Computed values

With HSE06, we obtain for melt-quenched amorphous Ge₀.₂₄Sb₀.₂Te₀.₀₅₆Se₀.₅₀₄ (remark: a learned potential made the glass) a theoretical band gap excluding tail states of 1.863 eV.
With Boltzmann equation in r²SCAN+U, we obtain for monoclinic Li₄Ni₃Ti₃Sb₂O₁₆ (Cm, no. 8) (remark: without scattering by spins) a ratio of maximum to minimum directional lattice thermal conductivity at 300 K from the Boltzmann transport equation with r2SCAN+U of 1.47, a smallest principal value of the lattice thermal conductivity tensor at 300 K from the Boltzmann transport equation with r²SCAN+U of 3.74 W/mK, a Tr(κph)/3 at 300 K from the phonon Boltzmann equation at the r2SCAN+U level of 4.68 W/mK and an average κ_lat (r2SCAN+U, 300 K, grain size 50 nm) of 2.6 W/mK.
Calculations on monoclinic CsHg₂Cl₅ (P2₁/m, no. 11) with r²SCAN+rVV10 yield an energy above the hull (EAH) of 1 meV/atom, a cohesive energy (E_coh) of 2.36 eV atom⁻¹, a mass density of 5.09 g/cm³ and an E_form (SOC) of -1.257 eV atom⁻¹.
With r2SCAN, we obtain for LaIrC (P42/mmc) a plasma frequency ωp of 5.02 eV, an RMS Fermi velocity of 7.20 ×10⁵ m/s, a product of electrical resistivity ρ and carrier mean free path λ of 14.4 ×10⁻¹⁶ Ω m², a lowest plasma frequency ωp of 2.97 eV, a maximum plasma energy ħω_p of 5.78 eV and a figure of merit ρλ along the optimal transport axis of 11.1 ×10⁻¹⁶ Ω m².
Calculations on monoclinic ordered Hf₀.₅Ti₀.₅RhSb (Pm, no. 6) with r2SCAN yield a shortest Rh–Sb distance of 2.63 Å, a shortest Ti–Rh distance of 2.63 Å and a shortest Hf–Rh distance of 2.68 Å.
With r2SCAN, we obtain for cubic Ba₄SrBi₃O₁₂ (Im3̄m, no. 229) an asymmetry parameter of the electric field gradient at Bi of 0.00, a magnitude of the Bi quadrupole coupling constant of 504 MHz and a frequency of the uppermost Bi NQR line of 84.1 MHz.
Calculations on Ti4IrIn (C2/m) with r2SCAN yield an electric field gradient (EFG) Vzz at indium nuclei of -9.47 ×10²¹ V/m², an asymmetry parameter of the electric field gradient at In of 0.54, a magnitude of the In quadrupole coupling constant of 177 MHz and a frequency of the uppermost In NQR line of 28.7 MHz.
Calculations on Ba4Mn3TiO12 (R-3m) (at 600 K) with r²SCAN+U yield a median MFP of heat-carrying phonons of 20 nm, a median vg of heat-carrying phonons of 3.0 km/s and a median heat-carrier lifetime of 5.4 ps.
With r²SCAN+U shifted to the HSE06 gap, we obtain for rhombohedral ordered K₀.₅Li₀.₅MnF₃ (R3, no. 146) a refractive index n (λ → ∞) of 1.46, an electronic part of the relative permittivity (εel) of 2.15, a refractive index at 589 nm of 1.47, a long-wavelength Δn of 0.002, a birefringence value (Δn) at λ = 589 nm of 0.002 and a V-number of 73.
Calculations on Ge4SeS3 (P-1) with r²SCAN + SOC (remark: The undoped crystal's own electrons and holes change the coefficient by 10 μV/K or more up to 10¹⁸ per cm³ at 900 K, and the second set's often at heavier doping and lower temperature too. Those values hang on the gap, and on giving electrons and holes the same relaxation time. r2SCAN usually makes a gap too narrow. HSE06 gives these bands a gap of 1.60 eV) yield an undoped Seebeck coefficient along the best-conducting direction at 600 K of -593 uV/K, an undoped Seebeck coefficient along the best-conducting direction at 900 K of -427 uV/K, an intrinsic S at T = 600 K along the principal axis with the second-largest σ of -614 uV/K, an intrinsic S at T = 900 K along the principal axis with the second-largest σ of -450 uV/K, a zero-doping Seebeck coefficient at 600 K in the third most conductive principal direction of -388 uV/K and a zero-doping Seebeck coefficient at 900 K in the third most conductive principal direction of -166 uV/K.
Calculations on monoclinic P₂S₃ (P2/c, no. 13) with r²SCAN+rVV10 yield a mass density of 2.31 g/cm³, an energy above the lowest-energy combination of other phases of 29 meV/atom and a cohesive energy (E_coh) of 3.45 eV atom⁻¹.
With r²SCAN with HSE06 band edges, we obtain for v(S) in monoclinic TbHo₃S₆ (P2₁/m, no. 11) (site 2e at 0.11 0.25 0.96, in the growth that favours it most) (remark: further charges may be stable) a defect formation energy with EF halfway between the VBM and CBM of -0.03 eV.
Calculations on monoclinic GaGeS (C2/m, no. 12) with rVV10 yield an a-axis length of 6.655 Å, a lattice constant b of 3.861 Å, a lattice constant c of 11.11 Å, a mass density of 4.141 g/cm³, an average distance from each atom to its closest neighbor of 2.421 Å and a mean bond length at the S site for 3-fold coordination of 2.429 Å.
Calculations on C11H10Cu2I2N2S (P-1) with r²SCAN+rVV10 shifted to the HSE06 gap yield a threshold energy for direct absorption of 1 per micrometer of 2.85 eV, a theoretical absorption onset energy minus bandgap of 0.07 eV, a threshold energy for direct absorption of 10 per micrometer of 3.06 eV, a 589 nm absorption coefficient due to k-conserving transitions of 0.00 per μm and an ideal solar conversion efficiency of a 0.5 micron thick PV cell without phonon-assisted absorption of 6.4 %.
Calculations on tetragonal Ti₄MoBi₂ (I4/mcm, no. 140) with r2SCAN yield a heat of formation of -0.15 eV atom⁻¹.
With rVV10, we obtain for triclinic C₁₄H₁₄N₄O₄ (P1̄, no. 2) (+4.5% biaxial strain in the (100) plane) an average volume per atom of 9.6 Å^3/atom. When unstrained C14H14N4O4 (P-1) is measured, the volume is 9.93 Å³/atom (298 K, diffraction).
With HSE06, we obtain for Ru_Ti at the C49-TiSi₂(010)/Si₀.₅Ge₀.₅(001) interface (1.62×10¹⁴ per cm²) (remark: an idealized interface; the same calculation in r2SCAN failed its lab check) a relative energy of a dopant substituting for Ti in the 2nd atomic layer of C49-TiSi₂ (main interface site = 0) of 0.00 eV and a substitutional impurity energy on the Ti site in bulk C49-TiSi₂, relative to the main interface site of 1.90 eV.
Calculations on RbTlI2O6 (Pm) with HSE06 yield an average volume per atom of 19.3 Å^3/atom.
With r2SCAN, we obtain for tetragonal PaMnFeP₂ (I4̄m2, no. 119) a reflectivity at 450 nm of 56 %, a reflectivity at 550 nm of 56 %, a reflectivity at 633 nm of 54 % and a reflectivity at 650 nm of 55 %.
Calculations on orthorhombic TaW₂ (Cmme, no. 67) with BLYP yield a density of states within about 0.2 eV of the Fermi energy of 0.514 states/eV per atom.
With r²SCAN+U+rVV10 shifted to the HSE06 gap, we obtain for trigonal TlNiCrCl₆ (P312, no. 149) a threshold energy for direct absorption of 1 per micrometer of 3.50 eV, a theoretical absorption onset energy minus bandgap of 0.12 eV, a threshold energy for direct absorption of 10 per micrometer of 3.66 eV, a 589 nm absorption coefficient due to k-conserving transitions of 0.00 per μm and an ideal solar conversion efficiency of a 0.5 micron thick PV cell without phonon-assisted absorption of 1.3 %.
Calculations on BaSr2Zn2 (P4/mbm) with r2SCAN yield a magnitude of the Sr quadrupole coupling constant of 24.9 MHz, a frequency of the uppermost Sr NQR line of 4.14 MHz, an electric field gradient (EFG) Vzz at zinc nuclei of -2.79 ×10²¹ V/m², an asymmetry parameter of the electric field gradient at Zn of 0.68, a magnitude of the Zn quadrupole coupling constant of 8.24 MHz and a frequency of the uppermost Zn NQR line of 2.30 MHz.
Calculations on tetragonal ZnAc₂O₄ (I4/mmm, no. 139) with PBEsol yield a heat of formation of -2.84 eV atom⁻¹.
With PBEsol, we obtain for tetragonal HfCu₄Al₃ (P4/mmm, no. 123) (on the lattice of HfIr4Al3) an average distance from each atom to its closest neighbor of 2.626 Å and a ⟨dNN⟩ (Cu site, 13-fold coordination) of 2.782 Å.